At the DFT (PBEsol) level, Ga₅AlPAs₅ [P3m1, #156] shows a lowest optical phonon at the zone centre (negative if imaginary) of 37.65 cm⁻¹, a mean lattice thermal conductivity at 300 K of 27.99 W/(m K), a lattice thermal conductivity across the c axis at 300 K of 31.36 W/(m K) and a mean lattice thermal conductivity at 300 K with a single isotope of each element of 28.42 W/(m K).

According to r2SCAN+rVV10, Cu₂HgSiTe₄(110) deposited on BiInO₃(010) has a work of separation of 0.67 J/m² and a shortest distance across of 1.88 Å.

According to MACE-MPA-0 (machine-learned potential), intermetallic V₅Mo₃ [P4/mmm, #123] has a shear modulus (Hill average) of 52.29 GPa, a Young's modulus (Hill average) of 146.2 GPa, an elastic constant C11 of 390.6 GPa, an elastic constant C12 of 148.7 GPa, an elastic constant C13 of 164.3 GPa and an elastic constant C33 of 404.6 GPa.

According to r2SCAN meta-GGA, ordered Ga₀.₇₅Al₀.₂₅N [Pm, #6] has a lattice thermal conductivity along a at 300 K by the Boltzmann equation in r2SCAN of 126.68 W/(m K), a lattice thermal conductivity along b at 300 K by the Boltzmann equation in r2SCAN of 164.84 W/(m K), a lattice thermal conductivity along c at 300 K by the Boltzmann equation in r2SCAN of 132.38 W/(m K), a free path beyond which half of the heat is carried at 300 K by the Boltzmann equation in r2SCAN of 610.5 nm, a mean lattice thermal conductivity with one isotope of each element at 300 K by the Boltzmann equation in r2SCAN of 152.29 W/(m K) and a share of the heat-carrying phonons' scattering that is by four-phonon collisions at 300 K by the Boltzmann equation in r2SCAN of 2.7 %.

According to r2SCAN+rVV10 with HSE06 band edges, YPt₂(111) on an AlPO₄(0001) substrate (remark: this method failed a lab check: a barrier's change between two metals on one substrate) has an electron barrier of 2.64 eV and a hole barrier of 5.20 eV.

According to r2SCAN meta-GGA, intermetallic WFe₂Pt [P4/mmm, #123] has a net moment of 0.00 μB per atom.

According to Boltzmann equation in r2SCAN, Zn2Ge3O8 [P4332] has a share of the lattice thermal conductivity that is tunnelling between modes at 300 K by the Boltzmann equation in r2SCAN of 4.65 %, a ratio of the best direction's lattice thermal conductivity to the worst's at 300 K by the Boltzmann equation in r2SCAN of 1.00, a lattice thermal conductivity in its worst direction at 300 K by the Boltzmann equation in r2SCAN of 10.97 W/(m K), a mean width of the phonons, as a share of their frequency, at 300 K by the Boltzmann equation in r2SCAN of 1.44 % and a mean lattice thermal conductivity at 300 K by the Boltzmann equation in r2SCAN of 10.97 W/(m K).

According to r2SCAN meta-GGA, the (112̄2) face of strontium palladium tungsten oxide SrPdWO₆ [P312, #149] (terminated by half a plane of O over O, half a plane of O and SrPdW) has an outer atoms move out from slab middle (O) of 0.14 Å.

According to r2SCAN meta-GGA, RuPd3Al4 [P4/mmm] has a resistivity times mean free path along worst axis of 17.4 ×10⁻¹⁶ Ω m².

At the r2SCAN shifted to the HSE06 gap level, the lithium thallium mercury fluoride LiTlHgF₆ [P3̄1c, #163] shows a refractive index at long wavelengths of 1.64, an electronic permittivity of 2.70, a refractive index at 589 nm of 1.67, a birefringence at long wavelengths of 0.032, a birefringence at 589 nm of 0.033 and a Abbe number of 32.

According to PET-MAD-S 1.6 (machine-learned potential), TiRhAuSn [F-43m] (remark: without LO-TO splitting) has a top optical phonon of 177 cm⁻¹.

According to r2SCAN meta-GGA, In₅AlP₅As [P3m1, #156] has a density of 4.555 g/cm³, a mean distance to the nearest neighbour of 2.514 Å, a lattice constant a of 4.145 Å, a lattice constant c of 20.35 Å and a mean distance from the As site to its 4 nearest neighbours of 2.599 Å.

At the DFT (PBEsol) level, the zirconium sulfide Zr₉S₂ [P2₁/c, #14] shows a volume of 19.8 Å³ per atom. Measurements on Zr9S2 (I41/amd) find a volume of 20.77 Å³/atom (diffraction).

At the r2SCAN with HSE06 band edges level, a film of ScAg on 4H-SiC(0001̄) (remark: this method failed its lab check) shows an electron barrier of 1.16 eV and a hole barrier of 1.98 eV.

According to r2SCAN+U, bilayer Ruddlesden–Popper La₃Ni₂O₇ [Cmcm, #63] has a mean Bader basin volume (La) of 17.8 Å³, a mean Bader basin volume (Ni) of 7.6 Å³ and a mean Bader basin volume (O) of 11.9 Å³.

At the r2SCAN meta-GGA level, intermetallic Nb₅Al [C2/m, #12] shows a net moment of 0.00 μB per atom.

At the HSE06 hybrid DFT level, the (1 0 2) face of NdMnPO [P4/nmm, #129] (terminated by MnO over P, from the bulk band edges) (remark: 4f levels left out) shows a surface ionization energy of 4.28 eV.

At the r2SCAN+DMFT at 600 K with a fixed double counting level, the zirconium manganese gallium nitride Zr₃Mn₂GaN [Fd3̄m, #227] (double counting: fixed, bands: r2scan, kelvin: 600) shows a magnetic ions' share of the states at the poorer edge of the gap by DMFT, taken as 0 if there is no gap or a wide band sets it of 0.00 %.

According to r2SCAN meta-GGA, intermetallic Y₂Zn [Pnma, #62] has a resistivity times mean free path along worst axis of 83.8 ×10⁻¹⁶ Ω m².

At the r2SCAN+rVV10 with HSE06 band edges level, N on Se's site in Na3SiSe4 [P21/c] (site 4e at 0.48 0.15 0.22) shows a zero phonon line (electron capture at charge 0) of 1.40 eV, a relaxation energy (electron capture at charge 0) of 0.80 eV, a mean phonon energy (electron capture at charge 0) of 45 meV, a lower bound on the Huang Rhys factor (electron capture at charge 0) of 17.6, a classical barrier to nonradiative capture (electron capture at charge 0) of 0.11 eV and an emission peak if radiative (electron capture at charge 0) of 0.60 eV.

According to r2SCAN+rVV10 with HSE06 band edges, a zinc vacancy in cesium thulium zinc selenide CsTmZnSe₃ [Cmcm, #63] (remark: further charges may be stable) has a zero phonon line (electron capture at charge -1) of 1.97 eV, a relaxation energy (electron capture at charge -1) of 0.60 eV, a mean phonon energy (electron capture at charge -1) of 15 meV, a lower bound on the Huang Rhys factor (electron capture at charge -1) of 39.8, a classical barrier to nonradiative capture (electron capture at charge -1) of 0.79 eV and an emission peak if radiative (electron capture at charge -1) of 1.38 eV.

At the HSE06+BSE level, C₆H₄ClN₃ [P1̄, #2] shows a binding energy of the lowest direct exciton of 1.378 eV and an energy of the lowest bright exciton of 2.601 eV.

According to r2SCAN meta-GGA, Hf2Ir3Al9 [Cmcm] has a field gradient's asymmetry (Hf) of 0.24.

At the r2SCAN+rVV10 level, TlInGe₂Cl₈ [P1̄, #2] shows an energy above hull of 64 meV/atom, a cohesive energy of 3.09 eV/atom, a density of 3.81 g/cm³ and a formation energy with spin-orbit coupling of -1.105 eV/atom.